crystal	space group	case	experiment	theory	remark	result
monoclinic MgSO4·H2O	C2/c	O_i	-	DD-RSH-CAM	-	(2+/+) thermodynamic transition level above the valence band edge 2.91 eV; (2+/+) thermodynamic transition level below the conduction band edge 7.89 eV; (+/0) thermodynamic transition level above the valence band edge 3.10 eV; (+/0) thermodynamic transition level below the conduction band edge 7.70 eV; (0/-) thermodynamic transition level above the valence band edge 5.74 eV; (0/-) thermodynamic transition level below the conduction band edge 5.06 eV
orthorhombic InBO3	Pnma	-	-	r²SCAN	-	abs(C_Q) for B 2.85 MHz; highest B NQR frequency 1.42 MHz
tetragonal Fe-Rh-Cu-Al compound FeRh4CuAl2	P4/mmm	-	-	r²SCAN	-	spectral reflectance R(λ) at 450 nm 54 %; spectral reflectance R(λ) at 550 nm 56 %; spectral reflectance R(λ) at 633 nm 56 %; spectral reflectance R(λ) at 650 nm 56 %
triclinic C12H18Cl4N2OZn	P-1	-	-	r2SCAN+rVV10 shifted to the HSE06 gap	-	RI (long-wavelength limit) 1.72; ε_∞ 2.96; refractive index at 589 nm 1.75; Δn(λ → ∞) 0.214; birefringence at 589 nm 0.237; constringence 31
palmierite-type Ba3V2O8	-	biaxial ε_∥ = -1.5%, (0001) plane	unstrained Ba3V2O8 (R-3m): volume = 15.79 Å³/atom (diffraction)	HSE06	-	volume per atom 15.6 Å³ per atom
orthorhombic Ag2Si2O5	Pbcn	-	-	r²SCAN	-	E_f -2.03 eV atom⁻¹
Mg4Au3Ge	R-3m	-	-	HSE06	-	DOS within ~0.2 eV of E_F 0.230 states/eV per atom
monoclinic Ba-Mg-In compound BaMgIn11	C2/m	-	-	r²SCAN	-	lightness (L*) 93; CIE 1976 a* coordinate 0.00; b* coordinate in CIELAB colour space -1; C*_ab 1
monoclinic GeTa2O6	Cc	valence-band holes	-	r2SCAN+SOC	-	peak τ-scaled power factor σS²/τ at room temperature 9.0 ×10¹⁰ W/(m K² s); peak τ-scaled power factor σS²/τ at 600 K 14 ×10¹⁰ W/(m K² s); peak τ-scaled power factor σS²/τ at 900 K 16 ×10¹⁰ W/(m K² s)
Ca2YSc	P4mm	-	-	r²SCAN	-	bare Drude plasma energy 2.16 eV; lowest of the three principal unscreened plasma energies 1.39 eV; lowest volume plasmon energy E_p 10.37 eV; −Re(ε)/Im(ε) at a wavelength of 633 nm 0.89; solar-weighted absorptance of an optically thick sample 37 %; visible light transmittance of a 10 nm film 45 %
O1-NiO2	-	F_O	-	r2SCAN+rVV10 with HSE06 band edges	-	zero-phonon line energy E_ZPL for capture of a hole by the defect with charge 0 1.47 eV; relaxation energy for hole capture in charge state 0 0.13 eV; photoluminescence peak energy for radiative recombination of a valence-band hole with the defect in charge state 0 1.34 eV; emission linewidth at room temperature for hole capture by the 0 charge state 0.19 eV
monoclinic indium gallium zinc oxide InGaZnO4	P2/m	Li_Zn–N_O, ordered alloy	-	PBE0	N_O(+4) may not be converged	binding energy of the complex ((Li_Zn–N_O)^3+ formed from Li_Zn^- + N_O^4+, > 0 is attractive) 0.94 eV
orthorhombic Ga2Te2Se	Imm2	-	-	r2SCAN+rVV10	-	E_f -0.47 eV atom⁻¹
orthorhombic vanadium cadmium oxide V4CdO10	Amm2	-	-	HSE06	doubtful	calculated electronic band gap 1.64 eV
cubic strontium lanthanum iron oxide Sr7LaFe8O24	Pm-3m	-	-	r2SCAN+U	-	nearest-neighbour bond length d(Fe–O) 1.92 angstrom; nearest-neighbour bond length d(La–O) 2.68 angstrom; nearest-neighbour bond length d(Sr–O) 2.72 angstrom
orthorhombic strontium tin oxide SrSnO3	Imma	valence-band holes	-	r2SCAN+SOC	-	Seebeck coefficient S at T = 600 K and doping concentration 1e+18 cm⁻³ 780 uV/K; Seebeck coefficient S at T = 600 K and doping concentration 1e+19 cm⁻³ 582 uV/K; Seebeck coefficient S at T = 600 K and doping concentration 1e+20 cm⁻³ 384 uV/K; Seebeck coefficient S at T = 600 K and doping concentration 1e+21 cm⁻³ 190 uV/K
orthorhombic cesium lithium iron sulfide CsLiFeS2	Cmme	-	-	r²SCAN	-	convex hull distance ΔE_hull 0.0 meV atom⁻¹; cohesive energy 3.78 eV atom⁻¹; ρ 3.69 g/cm^3
tetragonal manganese copper antimonide Mn2CuSb3	P-4m2	-	-	r²SCAN	-	mean atoms-in-molecules (AIM) charge on Mn 0.59 e; mean atoms-in-molecules (AIM) charge on Cu -0.13 e; mean atoms-in-molecules (AIM) charge on Sb -0.35 e
GaGe2Bi	R3m	-	-	r²SCAN	-	calculated electronic band gap 0.00 eV
rhombohedral MgGeTe2	R-3m	-	-	optB88-vdW	-	E_f -0.50 eV atom⁻¹
tetragonal yttrium palladium germanide YPd2Ge2	I4/mmm	-	-	r²SCAN	-	E_f -0.84 eV atom⁻¹
LiCuUS3	Cmcm	-	-	r²SCAN	-	convex hull distance ΔE_hull 31 meV atom⁻¹; cohesive energy 4.66 eV atom⁻¹; ρ 5.50 g/cm^3; formation energy per atom including spin-orbit coupling -1.359 eV atom⁻¹
monoclinic calcium chromium oxide Ca2CrO4	C2	-	-	r2SCAN+U	-	convex hull distance ΔE_hull 31 meV atom⁻¹; ρ 3.98 g/cm^3
Pd4Cu3Al	I4/mmm	-	-	r²SCAN	-	average interband ε₂ between 800 and 2500 nm 35